TaMo2TiSi4 [Pmm2, no. 25] by DFT (r2SCAN) -> cell volume per atom 15.1 Å³ per atom
Ag7Mg [Fm-3m, no. 225] by DFT (r2SCAN) -> cell volume per atom 17.4 Å³ per atom
InNi3As [Pbcm, no. 57] by DFT (r2SCAN) -> electronic density of states at the Fermi level N(EF) 0.49 per eV per atom
NaKAs2O6 [C2/c, no. 15] by DFT (r2SCAN) -> electron effective mass 0.56 m_e
Mn2Se3 [R-3c, no. 167] by DFT (PBEsol) -> computed energy gap 0.00 eV
Ta2O5 (tantalum pentoxide) [Cm, no. 8], C_{O} center, 4b site (0.43, 0.27, 0.38), under growth conditions most favorable to the defect by r²SCAN with HSE06 band edges -> defect formation energy at the valence band maximum (q = +4) -7.07 eV, defect formation energy at the valence band maximum (q = +3) -3.93 eV, defect formation energy at the valence band maximum (q = +2) -1.02 eV, defect formation energy at the valence band maximum (q = +1) 2.62 eV, defect formation energy at the valence band maximum (q = -1) 7.94 eV, defect formation energy at the valence band maximum (q = -2) 10.96 eV
MgGeN2 (magnesium germanium nitride) [R-3m, no. 166] by RS-DDH+SOC -> computed energy gap 1.50 eV; vs experiment: MgGeN2 (Pna21): band gap 4.28 eV (film, optical transmittance)
Ga2CuPdCa [I-4m2, no. 119], (100) face, 6.4 Å thick by hybrid DFT (HSE06) -> computed energy gap 0.00 eV
Zr5Sc7 [Cm, no. 8] by DFT (r2SCAN) -> plasma energy ħω_p 2.07 eV, rms band velocity at the Fermi level 1.87 ×10⁵ m/s, λ × ρ0 23.6 ×10⁻¹⁶ Ω m², ħω_p,min 1.62 eV, largest principal plasma frequency 2.43 eV, ρλ product along the best axis 18.2 ×10⁻¹⁶ Ω m²
amorphous C35B30N19Si16 at 2.620 g/cm³ by r²SCAN+rVV10 (remark: a learned potential made the glass) -> κ_min (Cahill-Pohl, 300 K) 1.7 W m-1 K-1, glass-limit thermal conductivity from Cahill's formula for T ≫ ΘD 3.1 W m-1 K-1, vL 11.3 km s⁻¹, shear wave velocity 6.51 km s⁻¹
InOCl [Pmmn] by r²SCAN+D3(BJ) (remark: without LO-TO splitting) -> top zone-centre optical mode 641 1/cm
Pd3Tl2S2 [R-3m] by DFT (r2SCAN) -> shortest Pd–S bond length 2.34 Å, shortest Pd–Tl bond length 2.91 Å
CeLaLi2F8 [I-4, no. 82] by r²SCAN+U -> ⟨q_Bader⟩(Li) 0.92 e, ⟨q_Bader⟩(La) 2.38 e, ⟨q_Bader⟩(Ce) 2.37 e, ⟨q_Bader⟩(F) -0.82 e
Heusler InCu2Sc [Fm-3m, no. 225] by DFT (r2SCAN) -> Tc with μ* = 0.10 0.00 K, Tc with μ* = 0.16 0.00 K
LaScO3/LaLuO3 on BaSnO3(001) by a dielectric-dependent hybrid with spin–orbit coupling (remark: this method failed a lab check: barrier for electrons) -> barrier height for electrons going from LaScO3 to LaLuO3 0.837 eV
Y4UAs5 [I4/m] by DFT (r2SCAN) -> shortest U–As bond length 2.91 Å, shortest Y–As bond length 2.91 Å
P63/mmc Ti3Al(10-10) on C2/m Al2O3(100) by r²SCAN+rVV10 with HSE06 band edges (remark: this method failed a lab check: a barrier's change between two metals on one substrate) -> ΦBn 1.97 eV, ΦBp 4.67 eV
TaNaTeO6 [P-31c, no. 163] by r²SCAN shifted to the HSE06 gap -> photon energy hν at the 1 per micron onset of direct absorption 4.78 eV, computed E_onset − Eg 0.56 eV, photon energy hν at the 10 per micron onset of direct absorption 5.37 eV, coefficient of direct absorption for 589 nm light 0.00 per μm, η_max of an ideal 0.5 μm thick solar cell (direct transitions only) 0.0 %
KNdC2O6 [Pmn21, no. 31] by DFT (r2SCAN) -> K-site Vzz -2.27 ×10²¹ V/m², EFG asymmetry parameter η at the K site 0.62, unsigned quadrupole coupling constant (QCC) of K 3.31 MHz, position of the highest-frequency peak in the potassium NQR spectrum 1.75 MHz
Bi2CaSb [P4/mmm, no. 123] by r²SCAN+rVV10 -> Re εr at 633 nm wavelength -24, imaginary relative permittivity (2nk) at 633 nm 19
GeMoO5 [P4/n, no. 85] by DFT (r2SCAN) -> theoretical density 4.73 g/cm^3, E_hull (compound itself excluded from the hull) 56 meV/atom, E_coh 5.29 eV atom⁻¹
RuTi3Bi6O18 [P1, no. 1], (10-1) face, outermost layer O, subsurface Bi by DFT (r2SCAN) -> γ_avg 0.88 J/m^2, average tensile surface stress (τ11 + τ22)/2 -0.4 N/m
Pd20Te7 (01-12) on top of FeSi2 (110) by r²SCAN+rVV10 with HSE06 band edges (remark: this method failed a lab check: a barrier's change between two metals on one substrate) -> ΦBn 1.16 eV, ΦBp 0.461 eV
AlAuCuSc [F-43m, no. 216] by DFT (r2SCAN) -> D(EF) with spin-orbit interaction 0.40 per eV per atom
Zn7(CN2)6(OH)F [Cm], (110) surface by r²SCAN+rVV10 (remark: may be polar) -> surface formation energy 0.80 J/m^2
Nb2Se9 [P-1, no. 2] by hybrid DFT (HSE06) -> computed minimum direct band gap 1.52 eV, computed band gap with SOC 1.48 eV
Ga3NiRu2 [P4/mmm, no. 123] by DFT (PBEsol) -> computed energy gap 0.00 eV
amorphous Al57B43 oxide by r²SCAN+rVV10 (remark: a learned potential made the glass) -> Born effective charge averaged over Al atoms 2.80 e, Born effective charge averaged over B atoms 2.18 e, Born effective charge averaged over O atoms -1.68 e
In2Cu [Fm-3m, no. 225] by DFT (r2SCAN) -> imaginary part of the dielectric constant due to interband transitions at 0.5 eV 36, imaginary part of the dielectric constant due to interband transitions at 0.75 eV 37, imaginary part of the dielectric constant due to interband transitions at 1 eV 16, imaginary part of the dielectric constant due to interband transitions at 1.25 eV 12, imaginary part of the dielectric constant due to interband transitions at 1.5 eV 12, imaginary part of the dielectric constant due to interband transitions at 2 eV 45
Ta5B6 on SiGe(110) by r²SCAN with HSE06 band edges (remark: this method failed its lab check) -> ΦBn 0.65 eV, ΦBp 0.38 eV
AlGaF6 [R-3, no. 148], Si_{Ga} center, defect formation energy minimized over growth conditions by r²SCAN with HSE06 band edges (remark: further charges may be stable) -> E_form (EF at midgap) -0.73 eV
rhombohedral barium bismuthate, Zr_{Ba} center, on 1 of 8 sublattice sites by DFT (PBEsol) -> mean density of states in a window of roughly ±0.4 eV centred on EF 0.146 states/eV per atom